Calculations on rhombohedral sodium thallium calcium chloride NaTlCa$_{2}$Cl$_{6}$ in R3 with r2SCAN+rVV10 yield a formation energy from the elements of -2.3 eV/atom.
With r2SCAN, against HSE06's band edges, we obtain for Ag on In's site in Cu2ZnIn2S5 in Cm an ionisation energy of the defect's deepest level with respect to the closer band edge of 0.22 eV, a peak emission energy E$_{em}$ of the defect of 0.84 eV and a classical barrier for nonradiative carrier capture of 1.78 eV.
Calculations on orthorhombic protactinium neptunium nitride Pa$_{3}$NpN$_{7}$ in Cmcm with r²SCAN yield a number of 6d electrons per protactinium atom in filled states of 1.8, an occupied Pa 6d band centre relative to the VBM of -3.30 eV, a number of 5f electrons per protactinium atom in filled states of 1.5, an occupied Pa 5f band centre relative to the VBM of -1.70 eV, a number of 6d electrons per neptunium atom in filled states of 1.8 and an occupied Np 6d band centre relative to the VBM of -3.39 eV.
With r2SCAN+U, we obtain for EuHfS3 in Pnma a site-averaged Eu spin moment (incl. induced contributions) of 6.98 μ_B.
Calculations on mullite-type Bi$_{2}$Al$_{4}$O$_{9}$ (100) on cubic Ge (110) with r2SCAN+rVV10 yield a work of separation of 1.18 J/m^2, a shortest distance across the interface of 1.83 Å and a potential step due to the interface dipole of -1.82 eV.
With r2SCAN, against HSE06's band edges, we obtain for an interstitial K atom in tetragonal Hf$_{3}$GeO$_{8}$ in I$\bar{4}$2m a donor level below the CBM of 1.90 eV, an acceptor level above the VBM of 4.48 eV and an ionisation energy of the defect's deepest level with respect to the closer band edge of 1.90 eV.
Calculations on orthorhombic palladium vanadium telluride PdVTe$_{2}$ in Pmna with r2SCAN+rVV10 yield a ⟨q$_{Bader}$⟩(Pd) of -0.52 e, a ⟨q$_{Bader}$⟩(V) of 1.13 e and a ⟨q$_{Bader}$⟩(Te) of -0.31 e.
With r²SCAN, we obtain for monoclinic intermetallic Sr$_{2}$Mg$_{2}$Cu in C2/c a strontium electric field gradient (V$_{zz}$) of 1.28 ×10²¹ V/m², a Sr-site field-gradient asymmetry parameter of 0.83, an unsigned quadrupole coupling constant (QCC) of Sr of 9.44 MHz, a highest-frequency Sr NQR line of 1.48 MHz, a magnesium electric field gradient (V$_{zz}$) of 0.63 ×10²¹ V/m² and a Mg-site field-gradient asymmetry parameter of 0.41.
With r²SCAN, we obtain for orthorhombic LiBO$_{2}$ in Pbcm an atomic volume of 9 Å³ per atom. Measurements on LiBO2 (P21/c) find a volume of 9.26 Å³/atom (diffraction).
With r²SCAN, we obtain for a neutral Tl vacancy in rhombohedral barium thallium chromium oxide BaTl$_{2}$Cr$_{2}$O$_{8}$ in R$\bar{3}$m (supercell size: 26 atoms) (remark: doubtful) a computed width of the largest electronic gap close to E$_{F}$ of 2.481 eV.
With r²SCAN, we obtain for tetragonal intermetallic Ni$_{3}$CuAl$_{4}$ in P4/mmm an elastic constant C$_{11}$ of 220 GPa, an elastic constant C$_{12}$ of 141 GPa, an elastic constant C$_{13}$ of 141 GPa, an elastic constant C$_{33}$ of 211 GPa, an elastic constant C$_{44}$ of 129 GPa and an elastic constant C$_{66}$ of 130 GPa.
Calculations on tetragonal intermetallic Ti$_{3}$Fe$_{4}$Al in P4/mmm with r²SCAN yield a ⟨q$_{Bader}$⟩(Ti) of 1.29 e, a ⟨q$_{Bader}$⟩(Fe) of -1.39 e and a ⟨q$_{Bader}$⟩(Al) of 1.71 e.
Calculations on monoclinic cesium americium fluoride Cs$_{3}$AmF$_{7}$ in Cm with r²SCAN yield a magnitude of the spin contribution to the americium magnetic moment in the presence of SOC of 4.31 μ_B and a total spin magnetic moment with spin-orbit coupling of 4.83 μB per formula unit.
With r²SCAN, we obtain for monoclinic intermetallic YScPt$_{2}$ in P2$_{1}$/m an elastic constant C$_{11}$ of 191 GPa, an elastic constant C$_{12}$ of 93.8 GPa, an elastic constant C$_{13}$ of 89.0 GPa, an elastic constant C$_{22}$ of 184 GPa, an elastic constant C$_{23}$ of 107 GPa and an elastic constant C$_{33}$ of 124 GPa.
Calculations on tetragonal Al$_{6}$P$_{3}$As$_{2}$Sb in P$\bar{4}$m2 with HSE06 yield a computed E$_{g}$ (direct) of 1.586 eV.
With r²SCAN, we obtain for rhombohedral BaP$_{2}$TeO$_{8}$ in R32 an energy separation between the two highest valence bands of 0.50 eV.
With HSE06, we obtain for trigonal titanium sulfide Ti$_{2}$S in P$\bar{3}$m1 (keeping the Zr$_{2}$S lattice) (remark: doubtful) a mean Fermi velocity ⟨v$_{F}$⟩ of 2.495 10⁵ m/s.
Calculations on orthorhombic tantalum nickel silicide TaNiSi in Pnma (partner: Ni(001), face: (1 1 0)) with r²SCAN yield a work of adhesion W$_{ad}$ on Ni(001) (r2SCAN) of 3.97 J/m^2, a W$_{ad}$/W$_{coh}$ with Ni(001) (r2SCAN) of 0.77 and an interface energy γ$_{int}$ with the (001) face of nickel from r²SCAN of 1.40 J/m^2.
With r2SCAN, from the optical spectrum, we obtain for CaAg2Ga in Pnma a plasma frequency ω$_{p}$ of the free electrons of 2.92 eV.
With r2SCAN+U, we obtain for La4MnSi3O13 in P63 (at 300 K) a median mean free path of heat-carrying phonons of 20 nm, a κ-weighted median phonon speed of 2.8 km s⁻¹ and a median lifetime of heat-carrying phonons of 6.9 ps.
Calculations on orthorhombic PTaO$_{4}$ in Amm2 with r2SCAN+D3(BJ)-ATM yield an ε$_{∞}$ (isotropic average) of 3.776 and a zero-frequency electronic refractive index (directional average) of 1.943.
With GGA-PBEsol, we obtain for monoclinic K$_{2}$NaLiZn$_{2}$O$_{4}$ in Cm a lowest ω$_{opt}$(Γ) (< 0 if imaginary) of 71.98 cm^-1, an ε$_{∞}$ (isotropic average) of 3.503 and a zero-frequency electronic refractive index (directional average) of 1.871.
Calculations on orthorhombic yttrium tantalum oxide Y$_{3}$TaO$_{7}$ in Cmcm with r²SCAN yield a number of 4d electrons per yttrium atom in filled states of 1.1, an occupied Y 4d band centre relative to the VBM of -2.56 eV, a number of 5d electrons per tantalum atom in filled states of 2.3, an occupied Ta 5d band centre relative to the VBM of -4.06 eV, a number of 2p electrons per oxygen atom in filled states of 4.9 and an occupied O 2p band centre relative to the VBM of -2.17 eV.
With r²SCAN, we obtain for orthorhombic Nd$_{3}$ON$_{2}$ in Immm a reflectivity difference ΔR between polarisations at λ = 633 nm of 10 points, an average interband ε$_{2}$ from 800 to 2500 nm of 1.3, an average 700–1350 nm optical absorption per particle volume for a small spherical nanoparticle in water of 39.7 μm² per μm³ and an average 400–700 nm optical absorption per particle volume for a small spherical nanoparticle in water of 9.4 μm² per μm³.
Calculations on tetragonal titanium gallium silicide Ti$_{5}$GaSi$_{2}$ in I4/mcm with r²SCAN yield a computed band-gap energy of 0.0 eV.
Calculations on orthorhombic intermetallic Zr$_{8}$FeRh$_{3}$ in C222 with r²SCAN (remark: metallic, and in good metals electrons carry most of the heat) yield a Pugh ratio (K/G) of 8.64, a longitudinal speed of sound of 4.26 km s⁻¹, a transverse elastic wave velocity v$_{t}$ of 1.35 km s⁻¹, an average sound velocity of 1.54 km s⁻¹, a Debye temperature (Θ$_{D}$) of 170 K and a lower limit of lattice thermal conductivity of 0.53 W/(m K).
Calculations on monoclinic Ca$_{2}$Mn(BO$_{3}$)$_{2}$ in C2/m with r2SCAN+U yield a density ρ of 3.53 g/cm³.
Calculations on orthorhombic Li$_{2}$GeO$_{3}$ in Cmc2$_{1}$ with r²SCAN (remark: signs depend on the cell's orientation) yield a nonlinear optical coefficient d$_{33}$ of -0.50 pm/V, a nonlinear optical coefficient d$_{31}$ of -0.40 pm/V and a nonlinear optical coefficient d$_{32}$ of 0.18 pm/V.
Calculations on a (001)-oriented surface of monoclinic hafnium sulfide Hf$_{4}$S in P2/c (5.7-Å-thick slab) with r²SCAN yield a DOS near E$_{F}$ (about ±0.2 eV) of 1.159 states/eV per atom.
Calculations on a B-on-Al antisite defect in rhombohedral Al$_{4}$B$_{6}$O$_{15}$ in R3 (under growth conditions most conducive to the defect, on the 3a site at (0, 0, 0)) with r2SCAN with HSE06 band edges yield a formation energy with the Fermi level at midgap of 2.31 eV.
With r2SCAN+U, we obtain for MgFe2F6 in Pnnm a formation energy from the elements of -2.9 eV/atom.
With r²SCAN, we obtain for Li3TaO4 in P2/c a shear modulus G of 64.0 GPa, a tensile modulus of 158 GPa, a transverse contraction ratio of 0.24, a density ρ of 5.93 g/cm³, a bulk modulus of elasticity of 101 GPa and a universal anisotropic index of 1.2.